Computed values

When CaYCo2Ga (No. 44) is calculated with DFT-LDA, the average volume per atom is 17.2 Å3/atom.
When Mg2Zn3SSe4 (No. 160) is calculated with PET-OMat-S (machine-learned potential), the average volume per atom is 24.2 Å3/atom.
We ran r2SCAN meta-GGA on PdAu3Zn4 (No. 51) and found that its average volume per atom is 15.2 Å3/atom.
We ran r2SCAN+rVV10 on Rb2YBiSe4 (No. 10) and found that its average volume per atom is 30.9 Å3/atom.
When Ta2RuRh (No. 225) is calculated with SCAN, the average volume per atom is 15.6 Å3/atom.
We ran r2SCAN meta-GGA on Y4ScRu5 (No. 123) and found that its average volume per atom is 18.9 Å3/atom.
We ran r2SCAN+D4 on CH6F6N3Bi (No. 166) and found that its average volume per atom is 10.3 Å3/atom.
We ran r2SCAN meta-GGA on Co7Ni3 (No. 38) and found that its average volume per atom is 10.7 Å3/atom.
When PrRuSi (No. 129) is calculated with SevenNet-0 (machine-learned potential), the average volume per atom is 21.1 Å3/atom. When it is measured, the volume is 20.15 Å³/atom (diffraction).
When CaMg4Ge3 (No. 123) is calculated with PET-OMAD-S (machine-learned potential), the average volume per atom is 21.7 Å3/atom.
We ran DFT (PBEsol) on CsK2BiF6 (No. 146) and found that its average volume per atom is 21.8 Å3/atom.
When Sr2VMoO6 (No. 123) is calculated with r2SCAN+U, the average volume per atom is 12.2 Å3/atom.
When VO2F (vanadium dioxyfluoride) (No. 1) is calculated with r2SCANh, the average volume per atom is 11.5 Å3/atom.
We ran rVV10 on orthorhombic Sb2Se3 (Pnma) and found that its average volume per atom is 28.8 Å3/atom. In experiments on it, the volume is 26.92 Å³/atom (diffraction).
We ran r2SCAN meta-GGA on ZnTa2O6 (zinc tantalate) (No. 5) and found that its average volume per atom is 12.4 Å3/atom. Measurements on ZnTa2O6 (Pbcn) find a volume of 11.32 Å³/atom (diffraction).
We ran r2SCAN+D3(BJ) on SO2 (sulfur dioxide) (No. 41) (at 1.5 GPa) and found that its average volume per atom is 15.4 Å3/atom. Measurements on SO2 (Aea2) at ambient pressure find a volume of 18.45 Å³/atom (143 K, diffraction).
When CuInBr4 (No. 82) is calculated with DFT (PBEsol), the average volume per atom is 30.7 Å3/atom.
When NASICON-type silver zirconium phosphate is calculated with r2SCAN meta-GGA, the average volume per atom is 14.4 Å3/atom.
When In2GaAlP4 (Pm) is calculated with LAK, the average volume per atom is 23.7 Å3/atom.
When PdSe2 (palladium diselenide) (No. 12) is calculated with r2SCAN meta-GGA, the average volume per atom is 20.6 Å3/atom. Experiment gives PdSe2 (Pbca) a volume of 21.20 Å³/atom (diffraction).
We ran r2SCAN meta-GGA on Ru4Ir5 (No. 139) and found that its average volume per atom is 13.9 Å3/atom.
When Cs2MnAlS4 (No. 70) is calculated with r2SCAN+rVV10, the average volume per atom is 29.8 Å3/atom.
We ran r2SCAN+rVV10 on AcPSe (I4mm) and found that its average volume per atom is 27.2 Å3/atom.
When ZnAl2SnN4 (I-42m) is calculated with DFT-LDA, the average volume per atom is 11.5 Å3/atom.
When Hg2PuCl8 (No. 2) is calculated with r2SCAN+rVV10, the average volume per atom is 27.4 Å3/atom.
We ran r2SCAN meta-GGA on Pb3SnSe3Te (No. 160) (-1% biaxial strain in the (0001) plane) and found that its average volume per atom is 30.1 Å3/atom.
When ordered GeTe0.5Se0.5 (No. 166) is calculated with r2SCAN meta-GGA, the average volume per atom is 24.4 Å3/atom.
We ran rVV10 on NbTiSSe3 (P3m1) and found that its average volume per atom is 22.1 Å3/atom.
When AgHg2AlS4 (No. 121) is calculated with HSE06 hybrid DFT, the average volume per atom is 23.6 Å3/atom.
When BaInBi (P3m1) is calculated with DFT (PBEsol), the average volume per atom is 36.1 Å3/atom.
When CaPbSSe (No. 160) is calculated with r2SCAN meta-GGA, the average volume per atom is 26.6 Å3/atom.
We ran r2SCAN meta-GGA on 12H-Na2Ba6Cr2Ru2O17 and found that its average volume per atom is 15.1 Å3/atom. In the lab, it shows a volume of 15.05 Å³/atom (diffraction).